Simulation summary

HSE06 predicts that N substituting for O (N_O) in orthorhombic bismuth vanadium oxide BiVO4 (Pbcn) (crystallographic site 8d, x/a = 0.15, y/b = 0.31, z/c = 0.04) has a (2+/3+) defect level above the top of the valence band of 1.48 eV and a (2+/3+) defect level below the bottom of the conduction band of 2.25 eV.
vdW-DF3-opt1 predicts that orthorhombic LiScBaSSe2 (Cmcm) has a volume per atom of 22.8 Å^3/atom.
r²SCAN gives hexagonal neodymium palladium phosphide NdPdP (P63/mmc) a phonon energy at which the cumulative resistivity at 77 K reaches 50% of its total of 15 meV.
When NaGeSbO5 (C2/c) is measured, a = 6.712, b = 8.881, c = 7.211 Å (on the paper's own axes). HSE06 gives monoclinic NaGeSbO5 (C2/c) a lattice parameter a of 6.784 angstrom, a lattice parameter b of 8.900 angstrom and a unit-cell parameter c of 7.264 angstrom.
r2SCAN with HSE06 band edges gives the Ag vacancy (V_Ag) in tetragonal silver copper indium sulfide AgCuIn2S4 (I-42m) (Δμ at the growth limit of lowest defect ΔH_f) a formation energy E_f of the defect with charge 0 for a Fermi level at the top of the valence band of 0.91 eV and a formation energy E_f of the defect with charge -1 for a Fermi level at the top of the valence band of 0.99 eV.
HSE06 gives tetragonal InCuBa2O3S (P4/nmm) (+3% shear, axes [110] and [001]) a median energy of optical excitations of 7.784 eV.
r2SCAN+rVV10 gives monoclinic AgI2Br (P21/c) an Ag 4d orbital occupancy per atom of 9.9, an occupied Ag 4d band center relative to the valence band maximum of -2.64 eV, an I 5p orbital occupancy per atom of 5.0, an occupied I 5p band center relative to the valence band maximum of -2.32 eV, a Br 4p orbital occupancy per atom of 5.4 and an occupied Br 4p band center relative to the valence band maximum of -2.24 eV.
r²SCAN gives triclinic W2Bi3SbO12 (P1) a minimum W–O interatomic distance of 1.78 angstrom, a minimum Sb–O interatomic distance of 2.03 angstrom and a minimum Bi–O interatomic distance of 2.14 angstrom.
r2SCAN+rVV10 predicts that triclinic C32H16Cl2N8Sn (P-1) has an enthalpy of formation of 0.00 eV per atom.
MACE-MPA-0 (machine-learned potential) gives rhombohedral intermetallic YTa3Al8 (R3m) a minimum optical phonon frequency ω_min at the Γ point (imaginary modes negative) of 37.07 cm-1.
r²SCAN gives rhombohedral ordered PdIn0.25Al0.75 (R3) a wavelength of the dip in reflectivity of 550 nm and a dip reflectivity R_dip of 47 %.
optB86b-vdW gives SbTe5 (P2/m) (+3% biaxial strain in the (001) plane) a DOS near E_F (about ±0.2 eV) of 0.490 states/eV per atom.
r2SCAN+U shifted to the HSE06 gap predicts that triclinic francium manganese oxide FrMn2O4 (P-1) has a refractive index approximately perpendicular to (001) at a wavelength of 589 nm of 1.97, a refractive index at 589 nm in a direction 5° from the b axis of 2.34 and an a-axis refractive index at 589 nm of 2.52.
HSE06 gives C on O's site in Zr3O3N2 (Cmcm) (site 4c at 0 0.75 0.25) (remark: further charges may be stable) a (2+/4+) defect level above the top of the valence band of 1.86 eV, a (2+/4+) defect level below the bottom of the conduction band of 2.22 eV, a (2-/2+) defect level above the top of the valence band of 1.96 eV and a (2-/2+) defect level below the bottom of the conduction band of 2.12 eV.
r2SCAN with HSE06 band edges predicts that the Zn vacancy (V_Zn) in LiNbO3-type SnZnO3 (remark: further charges may be stable) has an emission linewidth at room temperature for electron capture by the -1 charge state of 0.60 eV.
r²SCAN gives rhombohedral intermetallic Fe2Ni2Ga (R-3m) a calculated E_g of 0.00 eV.
r2SCAN+rVV10 predicts that CuC3N7H4 (P-1) has an effective hole mass along a direction 17 degrees from the crystallographic b axis of 1.6 mₑ and a m_h at 21° to the (100) plane normal of 4.8 mₑ.
r2SCAN+rVV10 gives MnOSe (Pnma) (at 600 K) a cubic force at classical thermal amplitudes (% of harmonic) of 25, a Γ_4ph as a percentage of Γ_total for heat-carrying phonons of 8 and a wave-like tunneling share of κ_L in percent of 1.
r²SCAN predicts that triclinic SnNiOS (P-1) has an energy above the convex hull of 248 meV per atom, an atomization energy per atom of 4.16 eV per atom, a mass density of 5.58 g/cm³ and a ΔE_f with SOC of -0.727 eV per atom.
r²SCAN predicts that orthorhombic intermetallic La2Ni4Ga3 (Cmce) has a Ga 4s orbital occupancy per atom of 1.2, a DOS-weighted average of E − E_F over occupied Ga 4s states of -6.75 eV, a Ga 4p orbital occupancy per atom of 2.3 and a DOS-weighted average of E − E_F over occupied Ga 4p states of -2.92 eV.
r2SCAN+rVV10 predicts that monoclinic C12H8CdN4O2 (P21/c) has a ratio of bulk to shear moduli (K/G) of 1.72, a speed of longitudinal sound waves of 4.00 km s⁻¹, a transverse sound velocity of 2.29 km s⁻¹, an average sound speed v_avg of 2.54 km s⁻¹, a T_Debye of 343 K and a κ_min of 0.98 W/m-K.
r2SCAN+rVV10 gives triclinic C10H16O10Zn (P-1) an energy above the convex hull of 148 meV per atom, an atomization energy per atom of 4.61 eV per atom and a mass density of 1.93 g/cm³.
r2SCAN+U shifted to the HSE06 gap gives calcium-ferrite-type Co2CaO4 a long-wavelength refractive index of 2.34, an ε_∞ of 5.47, a RI at 589 nm of 2.44, a long-wavelength birefringence of 0.058, an optical anisotropy Δn (589 nm) of 0.055 and an Abbe number V_d of 18.
r²SCAN predicts that tetragonal intermetallic SrNiIn5 (P4/mmm) has an Im ε_inter at ħω = 3 eV of 9.9 and an Im ε_inter at ħω = 5 eV of 4.3.
r²SCAN predicts that a (10-11) slab of rhombohedral intermetallic Ca2Au17 (R-3m) (remark: perhaps lowered by a distortion) has a surface formation energy of 0.79 J/m².
r²SCAN gives monoclinic silver hafnium fluoride Ag3HfF7 (Cm) an upper bound on the polarization switching barrier of 103 meV per atom, an upper bound on the polar well depth of 73.8 meV per atom, an intrinsic coercive field E_c (upper bound) of 121 MV/cm and an E_nonpolar − E_polar of 95.0 meV per atom.
r2SCAN+rVV10 and r2SCAN predicts that rhombohedral cadmium sulfide CdS (R3m) (remark: signs depend on the cell's orientation) has a piezoelectric modulus d15 of -13.7 pC/N, a piezoelectric modulus d22 of -2.8 pC/N, a piezoelectric modulus d31 of -4.8 pC/N and a piezoelectric modulus d33 of 9.5 pC/N.
r²SCAN gives ZrPd8 (I4/mmm) an unscreened free-carrier plasma energy ħω_p of 4.92 eV, a minimum Drude plasma frequency over polarization directions of 4.69 eV, a lowest plasmon energy of 8.66 eV, a Q_LSP (−ε′/ε″) at 633 nm of 0.04, an absorptance averaged over the solar spectrum in the opaque limit of 37 % and a visible transmittance T_vis at a film thickness of 10 nm of 22 %.
r²SCAN predicts that tetragonal lanthanum zinc gallium germanide LaZn2GaGe (P4/nmm) has an elastic stiffness C11 of 138 GPa, an elastic stiffness C12 of 46.1 GPa, an elastic stiffness C13 of 55.4 GPa, an elastic stiffness C33 of 143 GPa, an elastic stiffness C44 of 48.9 GPa and an elastic stiffness C66 of 49.6 GPa.
r2SCAN+rVV10 gives Ba3SiO (Pnma) a maximum directional lattice thermal conductivity at room temperature from the Boltzmann transport equation with r2SCAN of 1.56 W/m-K.
GGA-PBEsol predicts that orthorhombic ZnMg3NaPAs2 (Pmm2) has a volume per atom of 22.1 Å^3/atom.
PET-OMat-S (machine-learned potential) predicts that monoclinic AlGaB2P4 (Pm) has a volume per atom of 16.1 Å^3/atom.